Computed values

With DFT-PBEsol, we obtain for CaN2 (calcium diazenide) (space group I4/mmm, no. 139) a D_calc of 3.05 g/cm^3 and a DOS at the Fermi level of 0.42 per eV per atom.
Calculations on NaMgH3 (space group Pm-3m) with DFT (r2SCAN) yield a formation energy of -0.28 eV atom⁻¹. In the lab, NaMgH3 (Pnma) shows a formation enthalpy of -145 kJ/mol (from hydrogen's equilibrium pressures).
With r2SCAN+rVV10, we obtain for BaI6Tl4 (space group P4/mmm, no. 123) a formation energy of -1.06 eV atom⁻¹.
Calculations on Fe2IrNiPt (space group Cm, no. 8) with DFT (r2SCAN) yield a largest atomic magnetic moment of 3.20 Bohr magnetons, a magnetization of 1.40 T, a magnitude of the spin polarisation of the Fermi-level density of states of 22 % and an energy change from FM to the most stable non-FM ordering of 29 meV per magnetic atom.